Calculated properties

According to hybrid DFT (HSE06), KCoUSe3 (Cmcm) has a computed minimum vertical gap between the valence and conduction bands of 1.72 eV.

According to DFT (r2SCAN), aluminum tantalate (I41/a, tetragonal) has a computed minimum vertical gap between the valence and conduction bands of 4.18 eV and a computed band gap with SOC of 4.12 eV.

At the hybrid DFT (HSE06) level, skutterudite Fe4CeP12 shows a computed minimum vertical gap between the valence and conduction bands of 1.51 eV and a computed band gap with SOC of 1.10 eV. Experiment gives Fe4CeP12 (Im-3) a band gap of 0.13 eV (filled skutterudite, single crystal, fit to activated behaviour) and a band gap of 0.15 eV (optical spectroscopy).

According to r2SCAN+U+rVV10, MnCaRbI5 (C2/c, monoclinic) has a computed minimum vertical gap between the valence and conduction bands of 3.83 eV and a computed band gap with SOC of 3.60 eV.

According to hybrid DFT (HSE06), C2ON2 (Pbcn, orthorhombic) has a computed minimum vertical gap between the valence and conduction bands of 6.68 eV.

According to r2SCANh, BaO3 (P-421m, tetragonal) has a computed minimum vertical gap between the valence and conduction bands of 3.91 eV, a computed band gap with SOC of 3.86 eV, a density ρ of 5.33 g cm⁻³ and a ΔE vs. competing phases of 143 meV/atom.

According to DFT (r2SCAN), PdPm2RaO5 (P4/mbm, tetragonal) (remark: 4f levels left out) has a computed minimum vertical gap between the valence and conduction bands of 2.65 eV, a computed band gap with SOC of 2.55 eV and a computed direct gap E_g,dir with spin-orbit coupling included of 2.63 eV.

At the hybrid DFT (HSE06) level, ordered BeGe0.5Si0.5N2 (I-4, tetragonal) shows a computed minimum vertical gap between the valence and conduction bands of 4.83 eV and a computed band gap with SOC of 4.70 eV.

According to r2SCANh, ZnMg2Te3 (Cc, monoclinic) has a computed minimum vertical gap between the valence and conduction bands of 3.11 eV, a computed band gap with SOC of 2.84 eV, a density ρ of 4.31 g cm⁻³ and a ΔE vs. competing phases of 13 meV/atom.

At the hybrid DFT (HSE06) level, LiAlSe2O8 (P-4, tetragonal) shows a computed minimum vertical gap between the valence and conduction bands of 6.13 eV.

According to hybrid DFT (HSE06), CaGeBr4 (C2/m, monoclinic) has a computed minimum vertical gap between the valence and conduction bands of 3.58 eV and a computed band gap with SOC of 3.35 eV.

At the hybrid DFT (HSE06) level, NbHSeS (R3m, rhombohedral) shows a computed minimum vertical gap between the valence and conduction bands of 2.64 eV and a computed band gap with SOC of 2.05 eV.